Simulation summary

Q: What does r2SCAN with HSE06 band edges give for a strontium-on-barium antisite (Sr_{Ba}) in ordered Ba₀.₅Sr₀.₅O (R-3m) (at the allowed chemical potentials that minimize its formation energy) (remark: Its formation energy is below zero at every Fermi level, so either the crystal takes up this defect in bulk, or a competing phase that would limit it isn't listed)?
A: The midgap formation energy is -0.17 eV.

Task: estimate the r2SCAN+rVV10 result for π-tin monosulfide.
Answer: G 17 GPa and Young's modulus E 42 GPa
Measurements on SnS (Pnma) find a shear modulus of 23.11 GPa (polycrystal, 97% dense, ultrasonic speeds) and a Young's modulus of 39.6 GPa (ultrasonic pulse echo).